Task: estimate the r2SCAN result for La4CoCd (space group F-43m).
Answer: rigidity modulus 14.1 GPa, Young's modulus (Y) 38.4 GPa, Poisson ratio 0.36, ρ_calc 6.94 g cm⁻³, incompressibility K 45.5 GPa and universal elastic anisotropy index 0.40

Q: What does PET-OMAD-S (machine-learned potential) give for scandium bismuth sulfide (ScBiS3) (space group R3c) (+1.6% uniaxial strain along [1-100])?
A: The minimum optical phonon frequency ω_min at the Γ point (imaginary modes negative) is 55.40 1/cm.

Task: estimate the SevenNet-0 (machine-learned potential) result for Mg2GeS4 (space group Fd-3m).
Answer: ΔH_f -0.9 eV/atom

Task: estimate the PBEsol result for Sc2Zn intermetallic (space group I4/mmm) (remark: without LO-TO splitting).
Answer: highest optical phonon frequency at Γ 186 1/cm

Task: estimate the r2SCAN result for terbium nickel boride (TbNiB4) (space group I4/mmm).
Answer: absorption cross section per unit volume of a small sphere in water from 400 to 700 nm 18 μm²/μm³ and absorption cross section per unit volume of a small sphere in water from 700 to 1350 nm 6.0 μm²/μm³

Task: estimate the r2SCAN result for La3Pd3Zn8 (space group Immm).
Answer: reflectance at 450 nm 55 %, reflectance at 550 nm 59 %, reflectance at 633 nm 58 % and reflectance at 650 nm 59 %

Q: What does r2SCAN give for La4AgIn3 intermetallic (space group P4/mmm)?
A: The unscreened plasma energy of the conduction electrons is 3.25 eV, the first (lowest) plasmon energy is 11.41 eV, the −Re(ε)/Im(ε) at a wavelength of 633 nm is 0.16, the solar-weighted absorptance of an optically thick sample is 40 %, the visible light transmittance of a 10 nm film is 24 % and the hyperbolic bandwidth is 0.00 eV.

Task: estimate the HSE06 result for cesium rubidium sodium arsenide (Cs3RbNa2As2) (space group P3m1).
Answer: calculated band gap 0.9 eV

Task: estimate the r²SCAN with HSE06 band edges result for Al_{Ta} in aluminum tantalum oxide (AlTaO4) (space group I41md) (remark: further charges may be stable).
Answer: trap level E_t − E_v (1-/2-) 1.72 eV and trap depth E_c − E_t (1-/2-) 2.56 eV

Q: What does PBEsol give for francium lutetium telluride (FrLuTe2) (space group P63/mmc)?
A: The minimum optical phonon frequency ω_min at the Γ point (imaginary modes negative) is 25.68 1/cm, the orientationally averaged electronic relative permittivity ε_r,∞ is 7.316, the n_∞ (orientational average) is 2.705 and the linear birefringence (e-ray index minus o-ray index) is -0.203.

Q: What does r2SCAN give for Hf16AgC12S8 (space group R3m)?
A: The ρ_calc is 9.41 g cm⁻³, the energy above the lowest-energy combination of other phases is 65 meV atom⁻¹, the atomization energy per atom is 7.17 eV/atom and the density of states at the Fermi level is 0.13 per eV per atom.

Task: estimate the r²SCAN+rVV10 with HSE06 band edges result for the GdScO3 (001)/KBr (110) interface (remark: 4f levels left out).
Answer: band offset VBM(GdScO3) − VBM(KBr) 0.925 eV and band offset CBM(GdScO3) − CBM(KBr) 1.69 eV

Q: What does a learned potential, on a structure that the potential relaxed and DFT didn't give for CuCa2SiS (space group P63/mmc)?
A: The volume after relaxation with a machine-learning interatomic potential instead of DFT is 21.25 Å³/atom, the E_f (MLIP energy and geometry, not DFT-relaxed) is -1.171 eV/atom and the ML-potential decomposition energy (negative if stable, structure relaxed by the potential and not by DFT) is 43 meV atom⁻¹.

Q: What does r2SCAN give for CaRhAs2 (space group Pnma)?
A: The real relative permittivity (n² − k²) at 633 nm is 8.2 and the absorptive part ε_2 of the complex permittivity for 633 nm light is 15.

Task: estimate the r2SCAN result for NbPdGe (space group Pnma).
Answer: 4d-projected electron count per Nb site in the occupied bands 4.3, centroid of the occupied Nb 4d PDOS (E_F = 0) -2.41 eV, 4d-projected electron count per Pd site in the occupied bands 9.2, centroid of the occupied Pd 4d PDOS (E_F = 0) -4.06 eV, 4s-projected electron count per Ge site in the occupied bands 1.3 and centroid of the occupied Ge 4s PDOS (E_F = 0) -9.88 eV

Q: What does r2SCAN give for ScNb4Ru5 intermetallic (space group P4/mmm)?
A: The reflectance at 450 nm is 62 %, the reflectance at 550 nm is 56 %, the reflectance at 633 nm is 52 % and the reflectance at 650 nm is 51 %.

Q: What does r2SCAN give for ThEuSi2O7 (space group C2)?
A: The μ_Eu is 6.71 μB.

Q: What does r2SCAN give for MgScZr (space group I4mm)?
A: The lattice parameter along the a axis is 3.254 Å, the unit-cell parameter c is 13.28 Å, the ρ_calc is 3.790 g cm⁻³ and the mean NN distance is 3.150 Å.

Task: estimate the r²SCAN+U shifted to the HSE06 gap result for Cs3VCl6·4H2O (space group Immm).
Answer: a-axis refractive index at 589 nm 1.57, index of refraction along b at a wavelength of 589 nm 1.62 and refractive index n_c at 589 nm 1.57

Task: estimate the r²SCAN+rVV10 result for PdGeSeS2 (space group C2/m) (at 300 K).
Answer: median group velocity of heat-carrying phonons along the direction of highest thermal conductivity 2.3 km/s and median τ of heat-carrying phonons along the κ_max direction 18 ps

Q: What does r2SCAN give for lanthanum cobalt ruthenium germanide (LaCoRuGe2) (space group I-4m2)?
A: The rigidity modulus is 71 GPa and the Young's modulus (Y) is 178 GPa.

Task: estimate the r2SCAN result for primitive tetragonal Rh4LuB4 (remark: metallic, and in good metals electrons carry most of the heat).
Answer: bulk modulus divided by modulus of rigidity 2.50, longitudinal sound velocity 6.13 km/s, transverse sound velocity 3.13 km/s, mean acoustic wave velocity 3.51 km/s, Debye characteristic temperature 463 K and theoretical minimum κ_L 1.4 W/m·K

Task: estimate the LDA result for a (11-20) slab of niobium vanadium carbide (NbV2C2) (space group R-3m) (6.0 Å film).
Answer: workfunction 3.6 eV

Q: What does r²SCAN+rVV10 give for cesium titanium sulfide (CsTiS2) (space group Ama2)?
A: The effective hole mass parallel to a is 3.0 m₀.

Q: What does r²SCAN + spin-orbit coupling give for magnesium platinum silicide (Mg2PtSi) (space group P63/mmc) (remark: The undoped crystal's own electrons and holes change the coefficient by 10 μV/K or more up to 10²¹ per cm³ at 300 K, up to 10²¹ at 600 K and up to 10²¹ at 900 K, and the second set's often at heavier doping and lower temperature too. Those values hang on the overlap, and on giving electrons and holes the same relaxation time)?
A: The Seebeck coefficient S_a of the undoped material at 300 K is 3 uV/K, the Seebeck coefficient S_a of the undoped material at 600 K is 6 uV/K, the Seebeck coefficient S_a of the undoped material at 900 K is 8 uV/K, the intrinsic Seebeck coefficient along the c axis at 300 K is -22 uV/K, the intrinsic Seebeck coefficient along the c axis at 600 K is -50 uV/K and the intrinsic Seebeck coefficient along the c axis at 900 K is -77 uV/K.

Task: estimate the rigid-ion Morse (force field) result for rutile GeO2 (-2% uniaxial strain along [110]).
Answer: average volume per atom 9 Å³/atom
In the lab, unstrained GeO2 (P42/mnm) shows a volume of 9.22 Å³/atom (diffraction).

Q: What does HSE06 give for HfAu5Al4 intermetallic (space group P4/mmm)?
A: The ΔH_f is -0.3 eV/atom.

Task: estimate the r²SCAN+rVV10 result for CuC4H4O4·H2O (space group P-1).
Answer: rigidity modulus 9 GPa and Young's modulus (Y) 23 GPa

Q: What does r²SCAN+U give for sodium silver plutonium bromide (NaAgPuBr6) (space group P-31c)?
A: The magnitude of the Pu spin magnetic moment with spin-orbit coupling is 3.87 μB and the net spin moment with SOC is 3.87 μB per formula unit.

Task: estimate the HSE06 result for RhF3 (space group R-3c).
Answer: calculated direct band gap 3.27 eV and calculated E_g^SOC 3.14 eV

Q: What does PBEsol give for a (100) thin film of strontium manganese rhodium germanide (SrMnRhGe2) (about 8 Å thick, with Cu for the outermost Mn)?
A: The N(E) within ~0.2 eV of E_F is 0.593 states/eV per atom, the spin polarization around the Fermi energy is -7.55 % and the largest on-site spin moment is 2.724 μB.

Q: What does r²SCAN + spin-orbit coupling give for electrons in the conduction band of thallium palladium oxide (TlPd3O4) (space group Fm-3m) (remark: The undoped crystal's own electrons and holes change the coefficient by 10 μV/K or more up to 10¹⁸ per cm³ at 900 K, and the second set's often at heavier doping and lower temperature too. Those values hang on the gap, and on giving electrons and holes the same relaxation time. r2SCAN usually makes a gap too narrow. HSE06 gives these bands a gap of 1.96 eV)?
A: The peak τ-scaled power factor σS²/τ at 300 K is 9.0 ×10¹⁰ W/(m K² s), the peak τ-scaled power factor σS²/τ at 600 K is 28 ×10¹⁰ W/(m K² s) and the peak τ-scaled power factor σS²/τ at 900 K is 44 ×10¹⁰ W/(m K² s).